Calculated properties

[r²SCAN+rVV10 with HSE06 band edges] luzonite-type In0.25Ga0.75As, magnesium replacing gallium, in the growth limit that most favours this defect: formation energy with Fermi level at valence band top (charge 0) = 0.83 eV, formation energy with Fermi level at valence band top (charge -1) = 0.86 eV
[r²SCAN+rVV10] MoTeSe [P63mc], (10-13) surface (remark: may be polar): surface energy = 0.98 J/m2
[DFT (r2SCAN)] PdVZr2 [P4/mmm]: quadrupole coupling size (V) = 4.62 MHz, highest NQR line (V) = 0.989 MHz, field gradient Vzz (Pd) = -9.37 ×10²¹ V/m², field gradient's asymmetry (Pd) = 0.00, quadrupole coupling size (Pd) = 150 MHz, highest NQR line (Pd) = 44.9 MHz
[DFT (r2SCAN)] Ca3RhSr [P-1], neutral rhodium vacancy defect, 30-site supercell: density of states within about 0.4 eV of the Fermi level = 0.739 states/eV per atom
[hybrid DFT (HSE06)] melt-quenched amorphous Al40O60, chlorine in an interstitial position, avg. over sites (remark: this method missed its lab check; a learned potential made the glass): vertical level above valence band (charge +1 to 0) = 5.44 eV, vertical level below conduction band (charge +1 to 0) = 0.05 eV, vertical level above valence band (charge 0 to -1) = 3.40 eV, vertical level below conduction band (charge 0 to -1) = 2.07 eV
[DFT (r2SCAN)] Al3CaIr2 [Cmcm]: elastic constant (C44) = 68.5 GPa, elastic constant (C55) = 37.2 GPa, elastic constant (C66) = 31.4 GPa
[HSE06+D3(BJ)] Se4Sn2TaTe2 [P3m1]: density of states within about 0.2 eV of the Fermi level = 0.284 states/eV per atom
[DFT (r2SCAN)] CaLa2Y6 [P-1]: volume = 35.2 Å³/atom
[N12-SX] Au2Ba2Sc2Se5Te [Pm] (remark: doubtful: it includes the strain energy of another functional's geometry): energy of mixing from BaScAuTe3 and BaScAuSe3 in the P21/m structure = 35.97 meV/atom
[MACE-MPA-0 (machine-learned potential)] PbCrF6 [R-3m]: elastic constant C11 = 60.46 GPa, elastic constant C12 = 75.33 GPa, elastic constant C13 = 45.00 GPa, elastic constant C33 = 81.84 GPa, elastic constant C44 = 13.69 GPa
[r²SCAN+rVV10] As2Ba2FIn [P42/mcm], (100)-oriented surface (remark: may be polar): surface energy = 0.86 J/m2
[a dielectric-dependent hybrid + SOC] β-Al0.75In0.5Ga0.75O3/β-Al0.25In0.5Ga1.25O3 heterojunction grown on β-Al0.75In0.5Ga0.75O3(010): electron barrier from the first layer into the second = -0.279 eV, theoretical first layer's gap = 4.952 eV, theoretical second layer's gap = 4.563 eV
[DFT (r2SCAN)] Sr3Cu3Zn8 [Immm]: mean Bader charge (Sr) = 1.35 e, mean Bader charge (Cu) = -0.47 e, mean Bader charge (Zn) = -0.33 e
[DFT (r2SCAN)] BaRuO3 [P21/m]: volume = 13.9 Å³/atom; vs experiment: BaRuO3 (R-3m): volume = 13.78 Å³/atom (diffraction)
[DFT (r2SCAN)] Co3Cu2Ni2 [C2/m]: net moment = 0.98 μB/atom
[PBE0] 1T-S2Zr, after r2SCAN+rVV10 structural relaxation: theoretical band gap = 2.35 eV; vs experiment: band gap = 1.82 eV
[r²SCAN+rVV10 with HSE06 band edges] C9H8O4S [P-1], oxygen vacancy defect, Wyckoff 2i, x = 0.24, y = 0.61, z = 0.89, at equilibrium with the decomposition phases: formation energy with Fermi level at valence band top (charge 0) = 0.91 eV, formation energy with Fermi level at valence band top (charge -1) = 3.94 eV
[DFT (r2SCAN)] CsH7P4 [P1]: hole mass (at 24° from [01−1]) = 0.93 m_e, hole mass (at 16° from [1−1−1]) = 2.3 m_e, hole mass (at 9° from [111]) = 6.7 m_e
[DFT (r2SCAN)] GeRh5V2 [Pbam]: net moment = 0.00 μB/atom
[DFT (r2SCAN)] Pd8AuTe2 [Pnma]: volume = 16.6 Å³/atom
[DFT (r2SCAN)] CrMgMnS4 [C2/c]: electron mass (at 9° from the normal to the ab plane) = 0.22 m_e, electron mass (along b) = 0.75 m_e, electron mass (at 9° from a) = 0.90 m_e
[r²SCAN+rVV10 shifted to the HSE06 gap] Dy3K4PuS8 [R-3m]: refractive index at 589 nm (across c) = 2.27, refractive index at 589 nm (along c) = 2.09
[DFT (r2SCAN)] CaPtRhY [F-43m]: states at the Fermi level = 0.38 per eV per atom
[PET-OMat-S (machine-learned potential)] NaO3 [P21]: lowest optical phonon at the zone centre (negative if imaginary) = 87.23 cm⁻¹